First-principles data

formula & symmetry & case & method & remark & result & experiment \\
\hline
lithium magnesium platinum silicide Li$_{2}$MgPt$_{2}$Si$_{2}$ & R$\bar{3}$m, #166 & - & r2SCAN & - & plasma frequency 6.33 eV; rms band velocity at the Fermi level 9.61 ×10⁵ m/s; resistivity–mean free path product (ρλ) 12.5 ×10⁻¹⁶ Ω m²; lowest free-carrier plasma energy 2.00 eV; ω$_{p}$,max 7.62 eV; resistivity × MFP along the best axis 8.73 ×10⁻¹⁶ Ω m² & - \\
AgIn$_{0.5}$Ga$_{0.5}$Se$_{2}$ & I$\bar{4}$2d, #122 & random alloy & HSE06 & - & computed E$_{gap}$ 1.15 eV & undoped AgIn0.5Ga0.5Se2 (alloy, I-42d): band gap 1.4 eV (optical transmission edge) \\
CrRu5Si4 & P4/mmm & - & optB88-vdW & not the ground state; doubtful & DOS spin polarization near E$_{F}$ 29.80 % & - \\
BaAg$_{2}$SiTe$_{2}$Se$_{2}$ & C2, #5 & - & r2SCAN+rVV10 & - & m$_{e}$* (16° from a*) 0.34 m_e; m$_{e}$*[010] 0.49 m_e; electron m* at 16° relative to the c axis 0.54 m_e & - \\
Cd$_{3}$O$_{2}$S & Cc, #9 & H$_\text{i}$ center, defect formation energy minimized over growth conditions & r2SCAN with HSE06 band edges & - & formation energy with the Fermi level at midgap -0.61 eV & - \\
SrTiO$_{3}$/KNbO$_{3}$ heterojunction on a (001) KTaO$_{3}$ substrate & - & - & a dielectric-dependent hybrid + SOC & this method failed a lab check: barrier for electrons & ΔE$_{c}$ (second layer relative to the first layer) -0.679 eV & - \\
KMgP$_{3}$O$_{9}$ & P$\bar{6}$c2, #188 & O$_\text{i}$ center, defect formation energy minimized over growth conditions & r2SCAN with HSE06 band edges & further charges may be stable & defect formation energy of the 0 charge state for E$_{F}$ at the valence band edge 3.04 eV; defect formation energy of the -1 charge state for E$_{F}$ at the valence band edge 4.94 eV; defect formation energy of the -2 charge state for E$_{F}$ at the valence band edge 8.71 eV & - \\
TiAgAl6 & P-6m2 & - & r2SCAN & - & reflectance dip wavelength 460 nm; reflectivity at the dip wavelength 63 % & - \\
LaPt$_{2}$Zn$_{2}$ intermetallic & P4/mmm, #123 & - & r2SCAN & metallic, and in good metals electrons carry most of the heat & Wiedemann–Franz electronic thermal conductivity at 300 K 36 W/m-K; B/G ratio 3.66; P-wave velocity V$_{P}$ 3.83 km/s; shear-wave speed c$_{s}$ 1.71 km/s; v$_{m}$ 1.93 km/s; Debye temperature θ$_{D}$ 214 K; κ$_{ph}$,min 0.56 W/m-K & - \\
cubic CsHgCl$_{3}$ & Pm$\bar{3}$m, #221 & - & r2SCAN+rVV10 & - & interband part of Im ε(ω) at a photon energy of 0.5 eV 0.00; interband part of Im ε(ω) at a photon energy of 0.75 eV 0.00; interband part of Im ε(ω) at a photon energy of 1 eV 0.00; interband part of Im ε(ω) at a photon energy of 1.25 eV 0.01; interband part of Im ε(ω) at a photon energy of 1.5 eV 0.50; interband part of Im ε(ω) at a photon energy of 2 eV 0.83 & - \\
YGe/GaSb(110) metal-semiconductor junction & - & - & r2SCAN & - & interface energy per unit area 0.29 J/m² & - \\
tantalum germanide Ta$_{5}$Ge$_{3}$ & I4/mcm, #140 & - & r2SCAN & - & Fermi velocity (RMS average) 3.02 10⁵ m/s; plasma energy along the a direction 2.20 eV; ω$_{p}$ (E ∥ b) 2.20 eV; c-axis plasma frequency 2.81 eV & - \\
BaSr$_{2}$Mg$_{2}$ intermetallic & Cmcm, #63 & - & r2SCAN & - & d$_{NN}$(Sr–Mg) 3.59 angstrom & - \\
Rb$_{2}$TiCl$_{4}$Br$_{2}$ & I4/mmm, #139 & (001) biaxial strain, ε = +2.4% & PBEsol & - & lowest optical phonon frequency at Γ (imaginary shown as negative) 17.93 cm⁻¹ & - \\
C$_{9}$H$_{16}$ClCuNO$_{8}$ & P$\bar{1}$, #2 & - & HSE06 & - & largest magnitude of the magnetisation integrated over one Cu-centred atomic sphere 0.77 Bohr magnetons & - \\
RbBe2Br5 & C2 & - & r2SCAN + SOC & - & band gap E$_{g}$ including spin-orbit coupling (r2SCAN) 5.43 eV & - \\
LiV(HPO4)2 & P21212 & - & r2SCAN+U & - & ΔE$_{f}$ -2.27 eV/atom & - \\
LaCuTe & P4/nmm & on the lattice of LaAuTe & HSE06 & - & density of states N(E) averaged over approximately E$_{F}$ ± 0.2 eV 0.135 states/eV per atom & - \\
Ta$_{4}$Cr intermetallic & R$\bar{3}$m, #166 & - & r2SCAN+rVV10 & - & density of states N(E) averaged over approximately E$_{F}$ ± 0.2 eV 1.056 states/eV per atom & - \\
BiCuS2 & Pnma & - & r2SCAN+rVV10 & - & mass density 6.48 g cm⁻³; E$_{hull}$ (compound itself excluded from the hull) -3 meV atom⁻¹; cohesive energy 3.58 eV/atom & density 6.38 g/cm³ (emplectite, 298 K) \\
KCuRhF6 & Imma & - & r2SCAN+U & - & F 2p orbital occupancy per atom 5.6; DOS-weighted average of E − E$_{VBM}$ over occupied F 2p states -4.46 eV & - \\
C$_{15}$H$_{12}$N$_{6}$O$_{3}$Zn & P$\bar{1}$, #2 & - & r2SCAN+rVV10 & - & Zn 3d orbital occupancy per atom 10; DOS-weighted average of E − E$_{VBM}$ over occupied Zn 3d states -5.55 eV; C 2p orbital occupancy per atom 2.6; DOS-weighted average of E − E$_{VBM}$ over occupied C 2p states -6.10 eV; O 2p orbital occupancy per atom 4.6; DOS-weighted average of E − E$_{VBM}$ over occupied O 2p states -4.96 eV & - \\
K5Se3 & I4/m & - & r2SCAN+rVV10 & - & ΔE$_{f}$ -1.26 eV/atom & - \\
bismuth niobium oxide BiNbO$_{4}$ & C2/c, #15 & ε$_{biax}$ = +2% in the (001) plane, all other strains zero & HSE06 & - & computed E$_{gap}$ 3.93 eV & unstrained BiNbO4 (phase not stated): band gap 2.6 eV \\
CsInS2 & R-3m & - & PET-MAD-S 1.6 (machine-learned potential) & - & compression modulus 47 GPa & - \\
La$_{2}$SeF$_{2}$Cl$_{2}$ & R$\bar{3}$m, #166 & sheet, 1 monolayer & rev-vdW-DF2 & - & computed E$_{g}$^dir 2.715 eV & - \\
cesium silver palladium bromide Cs$_{3}$Ag$_{2}$PdBr$_{9}$ & P$\bar{3}$m1, #164 & - & r2SCAN+rVV10 & - & resistivity–mean free path product along the worst axis 64.8 ×10⁻¹⁶ Ω m² & - \\
silver mercury indium selenide AgHg$_{2}$InSe$_{4}$ & Cm, #8 & - & r2SCAN & - & mean atomic volume 28.8 Å³/atom & - \\
titanium niobium aluminum carbide Ti$_{2}$NbAlC & P4/mmm, #123 & - & r2SCAN & - & compression modulus 175 GPa & - \\
2H-GaAs & - & - & PET-OMAD-S (machine-learned potential) & - & mean atomic volume 22.7 Å³/atom & GaAs (F-43m): volume 22.59 Å³/atom (diffraction) \\
Ba$_{2}$Pt$_{6}$ZnSn intermetallic & C2/m, #12 & - & r2SCAN & - & reflectivity (450 nm) 52 %; reflectivity (550 nm) 52 %; reflectivity (633 nm) 51 %; reflectivity (650 nm) 51 % & - \\
K$_{2}$ReBrCl$_{6}$ & P1, #1 & - & r2SCAN+rVV10 shifted to the HSE06 gap & - & RI at 589 nm (32° from the c axis) 0.72; n (λ = 589 nm, E at 40° to b) 1.83; n(589 nm) at 5° from the a axis 1.95 & - \\